| formula | symmetry | system | expt. | functional | remark | result |
|---|---|---|---|---|---|---|
| orthorhombic Pr5 Pt7 Sr2 | Cmcm, No. 63 | - | - | r²SCAN+rVV10 | - | charge-current spin polarization Pj (majority spin positive) 0.0 %; root mean square Fermi velocity 4.53 10⁵ m/s; smallest unscreened plasma frequency for any polarisation direction 2.15 eV; resistivity scaling figure of merit ρ0 × λ 17.0 10⁻¹⁶ Ω m²; ρλ figure of merit along the optimum axis 12.4 10⁻¹⁶ Ω m²; resistivity times electron mean free path along the axis where the product is largest 50.6 10⁻¹⁶ Ω m² |
| FeF3 | Fd-3m | - | FeF3 (hexagonal): density = 3.52 g/cm³ | r²SCAN+U | - | ρ 2.69 g/cc |
| hexagonal Bi2 O15 Si6 | P6_3/m, No. 176 | - | - | PBE0 | - | net spin moment 0.00 Bohr magnetons per atom |
| tetragonal Na1 P1 Zn1 | P4/nmm, No. 129 | - | - | r²SCAN | - | ρ 3.56 g/cc; signed distance to the hull of all other phases (positive above) 21 meV atom⁻¹; crystal binding energy relative to isolated atoms 2.51 eV atom⁻¹ |
| Hf3TiNi2 | Fd-3m | - | - | r²SCAN | - | ρ 11.43 g/cc; signed distance to the hull of all other phases (positive above) 44 meV atom⁻¹; crystal binding energy relative to isolated atoms 5.81 eV atom⁻¹; D(EF) 0.80 per eV per atom |
| cubic Re1 S1 Te1 | F-43m, No. 216 | - | - | HSE03 | - | calculated min. direct gap 0.975 eV |
| LiCuO2 | C2/m | - | - | optB88-vdW | - | atomic volume 9.7 Å³ per atom |
| rhombohedral Fe2 Mg3 Ni1 O8 | R-3m, No. 166 | - | - | r²SCAN+U | - | net spin moment 0.00 Bohr magnetons per atom |
| K2H2TeO5 | P-1 | - | - | GGA-PBEsol | - | atomic volume 15.3 Å³ per atom |
| tetragonal O5 P1 V1 | P4/nmm, No. 129 | - | - | r²SCAN+U | - | net spin moment 0.00 Bohr magnetons per atom |
| tetragonal Ge1 Si1 Ta1 | P4/nmm, No. 129 | - | - | r²SCAN | - | atomic volume 15.3 Å³ per atom |
| tetragonal Hf1 N4 Ti2 Zr1 | P4/mmm, No. 123 | - | - | MACE-MPA-0 (machine-learned potential) | without LO-TO splitting | top zone-centre optical mode 553 1/cm |
| ZrNbVB6 | P6mm | - | - | GGA-PBE | - | elastic shear modulus 228 GPa; Young's modulus of elasticity 532 GPa |
| trigonal Ge1 Si3 | P3m1, No. 156 | - | - | GGA-PBE | - | calculated bandgap 0.43 eV |
| MnP-type PdGe | Pnma, No. 62 | wavelength: 633, thickness: 10 | - | GGA-PBEsol | - | metric chroma (C*) 2; solar absorptance of a flat surface 41 %; visible light transmittance of a film 10 nm thick 20 %; width of the energy window where the principal components of Re ε differ in sign 0.00 eV; variation of reflectance R with polarisation at 633 nm 6 points; spectrally averaged (400–700 nm) volume-normalised absorption of a small nanosphere in water 14.0 μm² per μm³ |
| Li | Fm-3m | - | Li (Im-3m): shear modulus = 4.22 GPa; Li (bcc, Im-3m): Young's modulus = 11.7 GPa | GGA-PBEsol | - | N(E) within ~0.2 eV of EF 0.499 states/eV per atom; Fermi-surface average of vF 7.917 10⁵ m/s; polycrystalline shear modulus in the Voigt-Reuss-Hill approximation 5.67 GPa; Young's modulus (Voigt–Reuss–Hill average) 14.97 GPa; elastic constant C11 16.19 GPa; elastic constant C12 12.61 GPa |
| cubic As1 Pd2 | Fm-3m, No. 225 | - | - | r²SCAN | - | net spin moment 0.00 Bohr magnetons per atom |
| monoclinic Nb2 O5 | C2, No. 5 | - | Nb2 O5 (H, P2/m): highest zone-centre phonon = 995 cm⁻¹ (298 K) | r²SCAN | without LO-TO splitting | top zone-centre optical mode 989 1/cm |
| tolbachite (CuCl2) | C2/m, No. 12 | - | formation enthalpy = -220.1 kJ/mol (298 K) | PET-OMat-S (machine-learned potential) | doubtful: it includes the strain energy of another functional's geometry | formation energy from the elements -0.68 eV atom⁻¹ |
| CsCl | - | (001) film, about 14 Å thick, with Tl for the outermost Cs | - | GGA-PBE | - | calculated bandgap 3.51 eV |
| cubic Ag1 La1 | Pm-3m, No. 221 | - | C44 = 20.9 GPa (270 K, elastic constant measurement), Debye temperature = 125 K (cubic, calorimetric) | GGA-PBEsol | - | elastic constant C44 23.79 GPa; Poisson's ratio (Voigt–Reuss–Hill average) 0.389; longitudinal wave velocity of the polycrystalline aggregate 3.130 km/s; speed of sound (shear waves, polycrystal) 1.334 km/s; θD^el 150.8 K |
| monoclinic Ag1 Bi1 Hg1 I6 | C2, No. 5 | - | - | HSE06 with spin-orbit coupling | - | CBM spin splitting (HSE06) 358 meV |
| rhombohedral I1 N1 Sr2 | R-3m, No. 166 | - | - | r²SCAN+rVV10 | - | m*_DOS,e 1.24 m₀; lightest principal electron mass 0.48 m₀; effective electron mass mn* in the direction of largest mass 0.57 m₀; vertical energy gap from the conduction band edge to the next band up 1.33 eV; DOS effective mass md* for holes 23.03 m₀; hole effective mass in the lightest direction 7.50 m₀ |
| VWSi | F-43m | - | - | PET-OMat-S (machine-learned potential) | - | atomic volume 17.3 Å³ per atom |